When GaNi (Pm-3m) is measured, the formation enthalpy is -89.7 kJ/mol (by high-temperature direct synthesis calorimetry). PET-OMat-S (machine-learned potential) gives B2 GaNi an enthalpy of formation of -0.35 eV per atom. r2SCAN+U predicts that Y2FeCrO6 (P21/c) has an enthalpy of formation of -3.04 eV per atom. r2SCAN gives La2Pd3Au (Fmmm) an enthalpy of formation of -0.81 eV per atom. r2SCAN gives TaAlSi (Fdd2) an enthalpy of formation of -0.38 eV per atom. r2SCAN gives Zn2HgS2Se (R3m, #160) an enthalpy of formation of -0.65 eV per atom. When OsP2 (Pnnm) is measured, the formation enthalpy is -33 kcal/mol (298 K). r2SCAN predicts that marcasite-type OsP2 (Pnnm) has an enthalpy of formation of -0.61 eV per atom. r2SCAN gives CdPo (F-43m) an enthalpy of formation of -0.37 eV per atom. r2SCAN gives Cu3CsO2 (P-3m1, #164) an enthalpy of formation of -0.82 eV per atom. HSE06 gives BiNi3 (I4/mmm, #139) (remark: doubtful: it relaxed to a cell whose proportions differ from the given one's by over 8%) an enthalpy of formation of 0.13 eV per atom. r2SCAN+rVV10 gives BeCd2CaTe4 (I-4, #82) an enthalpy of formation of -0.71 eV per atom. r2SCAN+rVV10 gives CrBa4As4 (P4_2/nmc, #137) an enthalpy of formation of -1.11 eV per atom. PET-OMat-S (machine-learned potential) predicts that AlIn4N2Sb3 (R3m, #160) has an enthalpy of formation of 0.16 eV per atom. r2SCAN+rVV10 gives Ta2IrO7 (P1, #1) an enthalpy of formation of -2.38 eV per atom. HSE06 predicts that GePb2 (P3m1, #156) (remark: doubtful: it includes the strain energy of another functional's geometry) has an enthalpy of formation of 0.30 eV per atom. r2SCAN predicts that AgYSrS3 (Pnma, #62) has an enthalpy of formation of -1.85 eV per atom. r2SCAN predicts that PtCaGe (Imm2, #44) has an enthalpy of formation of -0.98 eV per atom. r2SCAN+rVV10 predicts that WSr3N4 (P-42_1c, #114) has an enthalpy of formation of -1.10 eV per atom. r2SCAN predicts that CoFeNbMg (P4/mmm, #123) (2 + 2 superlattice) has an enthalpy of formation of 0.15 eV per atom. OFR2 gives Ti2SnN (R3m) an enthalpy of formation of -1.18 eV per atom. HSE06 gives MgSn2S2Se (Immm) an enthalpy of formation of -0.68 eV per atom. r2SCAN+U predicts that CoCu2LaRa2O7 (Pmmm, #47) has an enthalpy of formation of -2.07 eV per atom. r2SCAN+D3(BJ) gives HfNb3CN3 (I4mm, #107) an enthalpy of formation of -1.26 eV per atom. r2SCAN+U+rVV10 gives MnAgBr3 (C2/m, #12) an enthalpy of formation of -0.90 eV per atom. As measured, Ca(NH2)2 (I41/amd) has a formation enthalpy of -91.6 kcal/mol (298 K). r2SCAN gives calcium amide (P2_1/c, #14) an enthalpy of formation of -0.68 eV per atom.